Calculated properties

SnSi7 (Pmm2), at 1 GPa / HSE12 / computed lowest direct bandgap 1.130 eV
lithium lanthanum telluride Li<sub>3</sub>LaTe<sub>3</sub> (R-3) / r²SCAN+rVV10 / tellurium 5p band centre (filled states only, valence band top at zero) -1.35 eV
TaW (P4/nmm), (001) surface, ending in Ta over W / DFT (r2SCAN) / E<sub>surf</sub> 3.45 J/m2
tantalum iridium germanide TaIrGe (P-6m2) / HISS+SOC / computed band gap 0.00 eV; vs experiment: TaIrGe (cubic half-Heusler (LiAlSi-type), F-43m): band gap 1.64 eV (ceramic, 300 K, UV-vis diffuse reflectance)
Nd2CoGe2 (C2/m) / DFT (r2SCAN) (remark: 4f moments left out) / d(log moment)/d(log volume) 1.36 / bulk modulus of elasticity 68.9 GPa
rhombohedral SmSI(0001) on orthorhombic molybdenum trioxide (100) / r²SCAN+rVV10 with HSE06 band edges (remark: 4f levels left out) / hole barrier from SmSI into MoO<sub>3</sub> 2.74 eV / electron barrier from MoO<sub>3</sub> into SmSI 2.72 eV
AgAlSnTe4 (I-4) / DFT (r2SCAN) / average volume per atom 34.0 Å3/atom
Cs2NiMoSe4 (Fddd) / r²SCAN+rVV10 / net magnetization 0.00 μB per atom
Ca<sub>2</sub>Ga<sub>3</sub>Sn intermetallic (Cm) / DFT (r2SCAN) / heat of formation -0.52 eV per atom
Ba<sub>6</sub>PdPt<sub>2</sub> intermetallic (P-31m) / r²SCAN+rVV10 / unscreened Drude plasma energy 2.47 eV / minimum unscreened plasma energy over polarizations 2.32 eV / lowest plasmon frequency 5.97 eV / localized surface plasmon resonance quality factor −ε<sub>1</sub>/ε<sub>2</sub> at 633 nm 0.21 / solar energy absorption of an opaque layer 55 % / daylight transmittance of a 10 nm film 51 %
Mg<sub>3</sub>ZnGa<sub>3</sub> intermetallic (C2/m) / DFT (r2SCAN) / ρλ along the worst axis 23.2 ×10⁻¹⁶ Ω m²
Cd<sub>2</sub>Pb<sub>2</sub>P<sub>3</sub>Sb (C2) / DFT (PBEsol) (remark: without LO-TO splitting) / top zone-centre optical mode 292 1/cm